With r2SCAN+rVV10 with HSE06 band edges, we obtain for an interstitial H atom in AgIn3P2Te2 (space group P-4m2, tetragonal) an ε(+/-) − Ev of 0.57 eV and an Ec − ε(+/-) of 0.15 eV.
With DFT-PBEsol, we obtain for Ni5Pd4 (space group I4/mmm, tetragonal) a λep (minority spin) of 0.42 and a minority-spin transport electron-phonon coupling constant of 0.45.
With DFT-r2SCAN, we obtain for Rb3AuGe4 (space group Pmmn, orthorhombic) a compression modulus of 20 GPa.
Calculations on Y2AlSi2 (space group Immm) with HISS yield a DOS within ~0.2 eV of EF of 0.340 states/eV per atom.
With optB86b-vdW, we obtain for Na2Zn3(SeO3)4 (space group C2/c, monoclinic) a formation energy per atom of -1.29 eV/atom.
With r2SCAN+U, we obtain for Al2VF9 (space group P-3m1, trigonal) a m*_DOS (electrons) of 9.0 m₀, an effective density of states at the conduction band edge at room temperature of 6.8e+20 cm^-3, an energy of the next same-spin conduction band above the lowest conduction band of 1.96 eV, an E_CBM(opposite spin) − E_CBM of 1.27 eV, a hole eff. mass of 15 m₀ and a hole density-of-states effective mass of 17 m₀.
With DFT-r2SCAN, we obtain for Ba3SrZn2W2O12 (space group R3m, rhombohedral) a square root of the c-axis mean-square displacement (MSD) of Ba at 298 K of 0.077 angstrom, a u_rms of Ba perpendicular to c at 298 K of 0.077 angstrom, a square root of the c-axis mean-square displacement (MSD) of Sr at 298 K of 0.106 angstrom, a u_rms of Sr perpendicular to c at 298 K of 0.113 angstrom, a square root of the c-axis mean-square displacement (MSD) of Zn at 298 K of 0.078 angstrom and a u_rms of Zn perpendicular to c at 298 K of 0.078 angstrom.
With DFT-r2SCAN, we obtain for the (110) surface of Mg2Al4Si5O18 (space group Cccm) (ending in half a plane of Al2Si2 over 4 O) a displacement of surface aluminum atoms away from the middle of the slab of -0.54 angstrom and a displacement of surface silicon atoms away from the middle of the slab of -0.89 angstrom.
Calculations on BaIrAl2 (space group R3m, rhombohedral) with DFT-r2SCAN yield a minimum Ir–Al interatomic distance of 2.53 angstrom and a minimum Ba–Ir interatomic distance of 3.25 angstrom.
With r2SCAN+U+rVV10, we obtain for C2H9N2O5PTi (space group P2_1/c, monoclinic) a cell volume per atom of 8.1 Å^3/atom. As measured, it has a volume of 8.28 Å³/atom (293 K, diffraction).
With r2SCAN+rVV10 with HSE06 band edges, we obtain for a F dopant on a Te site in chalcopyrite CuAlTe2 (at the defect's most favorable μ limit) a charge-state +1 formation energy (EF at the VB maximum) of 1.93 eV, a charge-state 0 formation energy (EF at the VB maximum) of 3.16 eV, a charge-state -1 formation energy (EF at the VB maximum) of 4.12 eV, a charge-state -2 formation energy (EF at the VB maximum) of 6.03 eV and a charge-state -3 formation energy (EF at the VB maximum) of 8.14 eV.
With DFT-PBEsol, we obtain for Zn4SSe2Te (space group Pmm2, orthorhombic) (under 1 GPa pressure) a cell volume per atom of 22.5 Å^3/atom.
Calculations on Nb5VRu2 (space group I4/mmm) with DFT-r2SCAN yield an unscreened plasma frequency of 5.38 eV, an rms electron group velocity at EF of 5.86 ×10⁵ m/s, a ρ·λ of 10.7 ×10⁻¹⁶ Ω m², a lowest free-carrier plasma energy of 5.13 eV, a Drude plasma energy (maximum over directions) of 5.51 eV and a product of resistivity and electron mean free path along the most favourable axis of 10.1 ×10⁻¹⁶ Ω m².
Calculations on Sr3Cr2MoO9 (10-11) (space group P-3m1, trigonal) (top layer CrO2, then SrO and MoO2, from the bulk band edges) with r2SCAN+U yield a surface electron affinity of 3.47 eV.
Calculations on chalcopyrite-type NaPN2 with DFT-r2SCAN yield a single-axis rms displacement u_rms (Na, 0 K) of 0.063 angstrom, a single-axis rms displacement u_rms (P, 0 K) of 0.037 angstrom and a single-axis rms displacement u_rms (N, 0 K) of 0.052 angstrom.
Calculations on Ti2Sn3 (space group Cmce) with DFT-r2SCAN yield a net magnetization of 0.00 μ_B/atom.
With r2SCAN+rVV10, we obtain for Tl2AcPuS4 (space group P2/m, monoclinic) a magnetic polarization J of 0.25 T.
With r2SCAN+rVV10, we obtain for KCeHg2Br8 (space group P-1, triclinic) a cell volume per atom of 34.5 Å^3/atom.
With r2SCAN+SOC, we obtain for RbTl2CrBr6 (space group R-3) a magnetocrystalline anisotropy constant of 0.0083 MJ/m³, an E_MCA of 0.017 meV per magnetic atom and a spin magnetization μ₀M of 0.10 T.
With DFT-r2SCAN, we obtain for Sc8AuGa2 (space group C2/m, monoclinic) a net magnetization of 0.00 μ_B/atom.
With DFT-r2SCAN, we obtain for the 121Sb Mössbauer spectrum of SrRh6Sn3Sb (space group P-6m2) a chemical isomer shift of antimony with respect to InSb of 3.13 mm/s, an antimony nuclear quadrupole coupling e²Qq of -0.84 mm/s, a principal component of the electric field gradient at the antimony site of 1.92 ×10²¹ V/m² and a ηQ(Sb) of 0.00.
Calculations on Rb2Y2Te3Se (space group P3m1, trigonal) with r2SCAN+rVV10 yield a principal component of the electric field gradient at the selenium site of -2.57 ×10²¹ V/m² and a ηQ(Se) of 0.00.
With r2SCAN+rVV10 and r2SCAN, we obtain for PbO (space group Aem2, orthorhombic) an average LO phonon energy of 37 meV.
Calculations on Ni3Zn4 (space group P6_3/m, hexagonal) with DFT-r2SCAN yield a formation energy per atom of -0.17 eV/atom.